compound & symmetry & case & functional & remark & result & experiment \\
\hline
GaMg2AgSe4 & I-42m, #121 & - & HSE06 & - & calculated minimum direct band gap 2.512 eV & - \\
C10H10O4Te2 & P-1, #2 & 1.5 GPa & evGW0@r2SCAN & - & calculated minimum direct band gap 4.914 eV & - \\
β-Si3N4 & P63/m & - & DD-RSH-CAM & - & calculated minimum direct band gap 7.240 eV & Si3N4 (c (cubic), Fd-3m): band gap = 4.8 eV \\
C6H3F3 & C2/c & at 6 GPa & HSE12 & - & calculated minimum direct band gap 5.644 eV & - \\
AlCu2BSe4 & I-4, #82 & - & LDA & - & calculated minimum direct band gap 1.255 eV & - \\
NiSrF6 (11-20) surface & R-3m, #166 & 10.7 Å thick film & HISS & - & calculated minimum direct band gap 4.613 eV & - \\
AlIn2As3 & C222_1, #20 & with the lattice vectors of In2AlP3 & rSCAN & - & calculated minimum direct band gap 1.497 eV & - \\
Bi2ZnSe4 & R3m, #160 & - & r2SCAN0 & - & calculated minimum direct band gap 1.878 eV & - \\
RbNaCuP & P21/m & - & WC & - & calculated minimum direct band gap 1.043 eV & - \\
RhIrBaO6 & P312, #149 & - & HISS+SOC & doubtful & calculated minimum direct band gap 0.496 eV & - \\
SiBi4Se7 & P-3m1, #164 & - & HSE06 & - & calculated minimum direct band gap 0.818 eV & - \\
ordered Ga0.8Al0.2P & I-4, #82 & - & HSE06 & - & calculated minimum direct band gap 2.906 eV & - \\
InKO2 & R3m, #160 & with the lattice vectors of KScO2 & RS-DDH & - & calculated minimum direct band gap 4.925 eV & - \\
Sr6SeTe3S2 & C2, #5 & - & PBEsol & - & calculated minimum direct band gap 2.115 eV & - \\
InTaSeCl4 & C2, #5 & - & DD-r2SCANH & - & calculated minimum direct band gap 3.255 eV & - \\
Al6P2AsSb3 & P3m1, #156 & - & HSE06 & - & calculated minimum direct band gap 0.918 eV & - \\
C5H4N2O3Se2 & P-1 & at 2 GPa & r2SCAN+D4 & - & calculated minimum direct band gap 2.381 eV & - \\
GeAl2S4 & C2/m, #12 & - & HSE06 & - & calculated minimum direct band gap 2.068 eV & - \\
BeMg2Te2Se & Cm & - & HSE06 & - & calculated minimum direct band gap 2.436 eV & - \\
In3Al3Sb2As4 & P3m1 & -2% biaxial strain in the (11-20) plane & PBEsol & doubtful: the gap is so narrow that the bands may be crossed or inverted & calculated minimum direct band gap 0.141 eV & - \\
Al2In4P5As & P3m1, #156 & biaxial ε_∥ = -0.8%, (0001) plane & vdW-DF3-opt2 & - & calculated minimum direct band gap 0.639 eV & - \\
L-Mg2NF & - & - & GW (G₀W₀@PBEsol) & - & calculated minimum direct band gap 4.104 eV & - \\
SbSBr & C2/m & at 4 GPa & LDA & - & calculated minimum direct band gap 1.252 eV & SbSBr (Pnma) at ambient pressure: band gap = 2.2 eV (single crystal, photoconductivity spectrum) \\
Hg2Ag3CuSi2S8 & P1, #1 & 1.5 GPa & r2SCAN & - & calculated minimum direct band gap 0.825 eV & - \\
TlSiS3 & P-31m, #162 & biaxial ε_∥ = +0.5%, (0001) plane & HISS & - & calculated minimum direct band gap 1.916 eV & - \\
alpha-tetrathiafulvalene (C6H4S4) & P21/c & at 8 GPa & LDA & - & calculated minimum direct band gap 0.552 eV & - \\
YLi3As2 & P-3m1, #164 & - & PBEsol & doubtful: the gap is so narrow that the bands may be crossed or inverted & calculated minimum direct band gap 1.042 eV & - \\
InPS4 & I-4, #82 & +0.5% [001] uniaxial strain & r2SCAN & - & calculated minimum direct band gap 2.950 eV & unstrained InPS4 (I-4): band gap = 3.44 eV \\
HfCaO3 & R-3c, #167 & - & HSE06 & - & calculated minimum direct band gap 5.936 eV; relative total energy (Imma phase taken as zero) 5.22 meV per atom & - \\
Al2Cs2P2S & C2/m, #12 & biaxial ε_∥ = -1%, (001) plane & HSE06 & - & calculated minimum direct band gap 2.801 eV; E_strain 1.459 meV per atom; mean in-plane stress σ_∥ (positive = tensile) -0.853 GPa & - \\
LaAlTe2 & Pm & -3.6% uniaxial strain along [001], other dimensions held & GW (G₀W₀@r2SCAN) & - & calculated minimum direct band gap 0.742 eV & - \\
TiSnPb2O6 & Fm-3m, #225 & ε_biax = +2.25% in the (001) plane, all other strains zero & HSE06 & - & calculated minimum direct band gap 3.470 eV & - \\